GdMn12 in Imm2; DFT (r2SCAN); CIE 1976 lightness: 74; color coordinate a*: 2; b* value: 0.00; C* value in CIELAB color space: 2
antiperovskite Ca3BiN in Pm-3m, La_Ca; r2SCAN with HSE06 band edges; trap level Et − Ev (+/0): 1.04 eV; donor ionization energy (+/0): 0.01 eV
ordered Mg0.5Zn2.5Pd in Pbam; DFT (r2SCAN); average volume per atom: 14.4 Å3/atom
Ba2GeS4 in Pnma, mobile electrons; HSE06+SOC; highest power factor normalised by the relaxation time at 300 K: 6.3 ×10¹⁰ W/(m K² s); highest power factor normalised by the relaxation time at 600 K: 16 ×10¹⁰ W/(m K² s); highest power factor normalised by the relaxation time at 900 K: 25 ×10¹⁰ W/(m K² s)
La3NbO7 in Cmcm, (001) facet, top layer La2O3, then 2 O and, on the other side, top layer 2 O, then LaNb; DFT (r2SCAN); γ_avg: 1.14 J/m²; E − E_VBM of occupied surface states: 0.47 eV; directionally averaged mean tensile surface stress f: -0.3 N/m
Mg5NiO6 in C2/m; r2SCAN+U; modulus of rigidity: 131 GPa; elastic modulus (E): 314 GPa; transverse contraction ratio: 0.20; crystallographic density Dx: 4.13 g/cm3; bulk modulus of elasticity: 174 GPa; universal elastic anisotropy (AU): 0.07
monoclinic CoGe in C2/m; HSE12s; computed band gap: 0.00 eV; vs lab value: CoGe (P213): band gap = 0 eV (metallic, no gap)
Ga3AlSb4 in Amm2; mBEEF; computed band gap: 0.36 eV
RhAs2 in Pnnm; DFT (r2SCAN); CIE 1976 lightness: 72; color coordinate a*: 2; b* value: -2; C* value in CIELAB color space: 3
chalcopyrite ZnSnP2 in I-42d; hybrid DFT (HSE06); computed band gap: 1.68 eV; vs lab value: band gap = 1.45 eV (chalcopyrite)
Cs3RuO3 in Cmcm; r2SCAN+rVV10; energy above hull (E_hull): 0.0 meV per atom; atomization energy per atom: 3.88 eV atom⁻¹; crystallographic density Dx: 5.19 g/cm3
LiY2NbO6 in P21/c; DFT (r2SCAN); DOS effective mass md* of the conduction band: 1.4 m0; effective density of states at the conduction band edge at 300 K: 4.1e+19 cm⁻³; CB1–CB2 separation: 0.15 eV; hole effective mass mh*: 4.2 m0; hole density-of-states effective mass: 10 m0; valence-band effective DOS at 300 K: 8.4e+20 cm⁻³
ordered Ba0.5Sr1.5Ge in Pmc21; HSE06+SOC; intrinsic thermopower at 300 K: -201 μV/K; intrinsic thermopower at 600 K: -185 μV/K; intrinsic thermopower at 900 K: -197 μV/K
MoO(P2O7) in C2/m, at 300 K; r2SCAN+rVV10; a-axis phonon thermal conductivity κph: 1.6 W/(m·K); κph ∥ b: 8.0 W/(m·K); κph ∥ c: 6.0 W/(m·K)
BaLa2Te3 in P-3m1; r2SCAN+rVV10; formation energy: -1.92 eV atom⁻¹
Pt5AlP in P4/mmm; DFT (r2SCAN); computed band gap: 0.00 eV
CdSiP2 chalcopyrite, [110] axis strained by +3.6%, remaining dimensions unchanged; DFT (r2SCAN); lowest optical-branch frequency at the BZ center (negative for an imaginary mode): 69.37 cm⁻¹; average high-frequency dielectric constant: 9.739; static refractive index n(0) averaged over directions: 3.121; vs lab value: unstrained CdSiP2 (I-42d): refractive index = 3.414 (at 632.8 nm, in the basal plane, 300 K)
Ca3Pd in Pnma; DFT (r2SCAN); CIE 1976 lightness: 86; color coordinate a*: -3; b* value: 14; C* value in CIELAB color space: 14
Tl2(OH)Br in P21/m; r2SCAN+rVV10; formation energy: -0.90 eV atom⁻¹
B2 ZrCo in Pm-3m, (111) surface, ending in Zr over Co and, on the other side, ending in Co over Zr; DFT (r2SCAN); γ_avg: 2.29 J/m²; directionally averaged mean tensile surface stress f: 2.2 N/m
Cd4MgS5 in I-4m2; DFT (PBEsol); Debye temperature derived from elastic moduli: 233.8 K
K2Np3O8(SeO3)2 in P-1; r2SCAN+U; magnetization: 0.033 T
Nb2Ni3Ga in Fmmm; DFT (r2SCAN); CIE 1976 lightness: 82; color coordinate a*: -1; b* value: 0.00; C* value in CIELAB color space: 1
CaGeN2 in I-42d, V_N; r2SCAN with HSE06 band edges (remark: The perfect crystal gains by a distortion that a defect or a carrier set off in another calculation, so it is probably unstable at 0 K, and these numbers are for the undistorted form); E_ZPL (hole capture, initial charge 0): 2.32 eV; relaxation energy for hole capture in charge state 0: 0.86 eV; mean energy of the phonons coupled to hole capture by a centre of charge 0: 49 meV; HR factor S, lower limit (h⁺ capture, charge state 0): 17.6; classical barrier height Eb for nonradiative h⁺ capture at q = 0: 0.61 eV; emission peak energy for radiative hole capture in charge state 0: 1.46 eV
Sr2Ta5O9 in P4/mmm, He_i; DFT (r2SCAN) (remark: in a cell of 32 atoms); binding energy of an extra helium atom to the host lattice: -1.36 eV; relaxation volume Ω_rel of an interstitial helium atom: 3.1 Å3
TaMoW2 in Fm-3m; hybrid DFT (HSE06); average volume per atom: 16.1 Å3/atom
Hf4AuSb in C2/m; DFT (r2SCAN); average volume per atom: 21.0 Å3/atom
ThIn2PbTe4 in P2/m, Sb substituting for Te (next to 3 In, 2 Pb and 1 Th), 1 in 16; DFT (r2SCAN); lattice constant a: 7.984 Å; lattice parameter b: 4.561 Å; c-axis lattice parameter: 8.260 Å; average distance from the impurity site to the 6 nearest atoms: 3.167 Å; change in average atomic volume: -1.692 %
MgNiPtO4 in Imma; hybrid DFT (HSE06); computed Eg^dir: 2.43 eV; computed band gap with SOC: 2.47 eV
Ru2VO6 in P21; r2SCAN+U; formation energy: -1.67 eV atom⁻¹
CuPt-ordered InSb0.5As0.5, (11-20) facet; r2SCAN+rVV10; E_vac − E_VBM: 4.86 eV
FeCo5Ga4 in P4/mmm; DFT (r2SCAN); modulus of rigidity: 96 GPa; elastic modulus (E): 246 GPa